DFT (LDA) run on MnCu2Al (Fm-3m), on the lattice of MnNi2Al finished: net spin moment = 0.78 μB per atom; vs lab value: unstrained MnCu2Al (Fm-3m): saturation moment per atom = 0.95 μB (moment per Mn)
DFT-PBEsol run on FeCo4 (I4/m) finished: net spin moment = 1.90 μB per atom; vs lab value: Fe0.2Co0.8 (alloy): saturation moment per atom = 1.95 μB
r²SCAN+U run on hexagonal indium manganite (P6_3cm) finished: net spin moment = 0.27 μB per atom
r²SCAN+U run on AgCr3O8 (C2/m) finished: net spin moment = 0.00 μB per atom
r²SCAN+U run on Ca3BeV12O32 (P1) (remark: the magnetic order is undecided) finished: net spin moment = 0.08 μB per atom
r²SCAN+U+rVV10 run on CoSnO4 (P2_1/c) finished: net spin moment = 0.00 μB per atom
DFT-r2SCAN run on Hf4GeSb7 (Pm) finished: net spin moment = 0.00 μB per atom
r²SCAN+U run on CuMnNp2O8 (P-1) finished: net spin moment = 0.08 μB per atom
DFT (LDA) run on Ta11VN12 (R32) finished: net spin moment = 0.00 μB per atom
r²SCAN+rVV10 run on RbPO3 (Cmcm) finished: net spin moment = 0.00 μB per atom
DFT-r2SCAN run on Y5Rh2Au (I4/mcm) finished: net spin moment = 0.04 μB per atom
BLYP run on K2MoF6 (P-3m1) finished: net spin moment = 0.22 μB per atom
DFT-HSE06 run on GeSi3C4 (Pmc2_1) finished: net spin moment = 0.00 μB per atom
DFT-PBEsol run on Co3PtCu2 (Amm2), on the lattice of Co3NiCu2 finished: net spin moment = 0.88 μB per atom
DFT-r2SCAN run on HfTiN2 (P4/mmm) finished: net spin moment = 0.00 μB per atom
DFT-r2SCAN run on Sc3CrAl3Si2 (P-62m) finished: net spin moment = 0.00 μB per atom
DFT-r2SCAN run on Pb3NdAlTi3O12 (R3c) (remark: 4f moments left out) finished: net spin moment = 0.00 μB per atom
r²SCAN+U run on Sr2MoO4 (Pbca) finished: net spin moment = 0.00 μB per atom
DFT-r2SCAN run on Li3Mn2PuSe6 (C2/m) finished: net spin moment = 1.08 μB per atom
r²SCAN+U run on Mg4W3O14 (P-1) (remark: the magnetic order is undecided) finished: net spin moment = 0.05 μB per atom
DFT-r2SCAN run on AgGa2Te3I (P1) finished: net spin moment = 0.00 μB per atom
r²SCAN+SOC run on HfCrRuAl (F-43m) finished: net spin moment = 0.75 μB per atom
DFT-r2SCAN run on VCoNiRh (Pmmm) finished: net spin moment = 0.21 μB per atom
DFT-r2SCAN run on Ni9Zn2Ge (P4/mmm) finished: net spin moment = 0.29 μB per atom
DFT-r2SCAN run on HfFe5 (F-43m), +2.4% uniaxial strain along [110] finished: net spin moment = 1.96 μB per atom
DFT-r2SCAN run on Hf3CrNi12 (P4/mmm) finished: net spin moment = 0.16 μB per atom
DFT-r2SCAN run on Ag3Cd2 (C2/m) finished: net spin moment = 0.00 μB per atom
r²SCAN+rVV10 run on K5InSe4 (P2_1/m) finished: net spin moment = 0.00 μB per atom
r²SCAN+U run on Na2CrMoO4 (P2/m) finished: net spin moment = 0.00 μB per atom
DFT-r2SCAN run on Rb2MoOCl5 (I4mm) finished: net spin moment = 0.11 μB per atom
r²SCAN+U run on brownmillerite Ca2MnFeO5 finished: net spin moment = 0.00 μB per atom
r²SCAN+U run on NaInNpCl6 (P-31c) finished: net spin moment = 0.33 μB per atom